DFT results

## Rb2SnTe5 [I4/mcm]
Boltzmann equation in r2SCAN+rVV10 results
fraction of the phonon thermal conductivity carried by interband tunneling at 300 K (r2SCAN BTE): 18.00 %
max/min LTC anisotropy at 300 K (DFT-r2SCAN + BTE): 1.84
r2SCAN BTE phonon thermal conductivity κph in the direction of poorest heat conduction at 300 K: 0.52 W m⁻¹ K⁻¹
average phonon broadening relative to mode frequency at 300 K from the BTE with the r2SCAN functional: 2.80 %
average κ_lat (r2SCAN+vdW, 300 K): 0.67 W m⁻¹ K⁻¹

## cadmium beryllium telluride (CdBe₄Te₅) [I4̄m2, tetragonal]
Boltzmann equation in r2SCAN+rVV10 results
fraction of the phonon thermal conductivity carried by interband tunneling at 300 K (r2SCAN BTE): 0.76 %
max/min LTC anisotropy at 300 K (DFT-r2SCAN + BTE): 2.66
r2SCAN BTE phonon thermal conductivity κph in the direction of poorest heat conduction at 300 K: 5.11 W m⁻¹ K⁻¹
average phonon broadening relative to mode frequency at 300 K from the BTE with the r2SCAN functional: 0.65 %
average κ_lat (r2SCAN+vdW, 300 K): 10.8 W m⁻¹ K⁻¹

## InGeSe [R3̄m, rhombohedral]
Boltzmann equation in r2SCAN+rVV10 results
fraction of the phonon thermal conductivity carried by interband tunneling at 300 K (r2SCAN BTE): 0.00 %
max/min LTC anisotropy at 300 K (DFT-r2SCAN + BTE): 8.52
r2SCAN BTE phonon thermal conductivity κph in the direction of poorest heat conduction at 300 K: 1.90 W m⁻¹ K⁻¹
average phonon broadening relative to mode frequency at 300 K from the BTE with the r2SCAN functional: 0.60 %
average κ_lat (r2SCAN+vdW, 300 K): 11.41 W m⁻¹ K⁻¹

## ordered ZnTe₀.₈S₀.₂ [Imm2, orthorhombic]
Boltzmann equation in r2SCAN+rVV10 results
fraction of the phonon thermal conductivity carried by interband tunneling at 300 K (r2SCAN BTE): 1.27 %
max/min LTC anisotropy at 300 K (DFT-r2SCAN + BTE): 1.28
r2SCAN BTE phonon thermal conductivity κph in the direction of poorest heat conduction at 300 K: 7.91 W m⁻¹ K⁻¹
average phonon broadening relative to mode frequency at 300 K from the BTE with the r2SCAN functional: 1.27 %
average lattice thermal conductivity at 300 K from the Boltzmann transport equation with r2SCAN: 9.02 W m⁻¹ K⁻¹

## orthorhombic ZnAs
Boltzmann equation in r2SCAN+rVV10 results
fraction of the phonon thermal conductivity carried by interband tunneling at 300 K (r2SCAN BTE): 5.97 %
max/min LTC anisotropy at 300 K (DFT-r2SCAN + BTE): 1.21
r2SCAN BTE phonon thermal conductivity κph in the direction of poorest heat conduction at 300 K: 3.12 W m⁻¹ K⁻¹
average phonon broadening relative to mode frequency at 300 K from the BTE with the r2SCAN functional: 3.61 %
average κ_lat (r2SCAN+vdW, 300 K): 3.51 W m⁻¹ K⁻¹
experiment: thermal conductivity 2 W/(m K) (295 K, total conductivity measured at 2-400 K)

## Bi3TeSe2 [P-3m1]
Boltzmann equation in r2SCAN+rVV10 results
fraction of the phonon thermal conductivity carried by interband tunneling at 300 K (r2SCAN BTE): 9.48 %
mean fractional phonon linewidth ⟨Γ/ω⟩ at T = 300 K from vdW-corrected r²SCAN: 3.3 %

## magnesium cadmium sulfide (MgCd₂S₃) [Imm2, orthorhombic]
Boltzmann equation in r2SCAN+rVV10 results
fraction of the phonon thermal conductivity carried by interband tunneling at 300 K (r2SCAN BTE): 1.09 %
max/min LTC anisotropy at 300 K (DFT-r2SCAN + BTE): 1.50
r2SCAN BTE phonon thermal conductivity κph in the direction of poorest heat conduction at 300 K: 6.75 W m⁻¹ K⁻¹
average phonon broadening relative to mode frequency at 300 K from the BTE with the r2SCAN functional: 1.24 %
average lattice thermal conductivity at 300 K from the Boltzmann transport equation with r2SCAN: 8.23 W m⁻¹ K⁻¹

## Bi₂OS₂ [P4/nmm, tetragonal]
Boltzmann equation in r2SCAN+rVV10 results
fraction of the phonon thermal conductivity carried by interband tunneling at 300 K (r2SCAN BTE): 8.87 %
max/min LTC anisotropy at 300 K (DFT-r2SCAN + BTE): 4.16
r2SCAN BTE phonon thermal conductivity κph in the direction of poorest heat conduction at 300 K: 0.94 W m⁻¹ K⁻¹
average phonon broadening relative to mode frequency at 300 K from the BTE with the r2SCAN functional: 4.97 %
average lattice thermal conductivity at 300 K from the Boltzmann transport equation with r2SCAN: 2.91 W m⁻¹ K⁻¹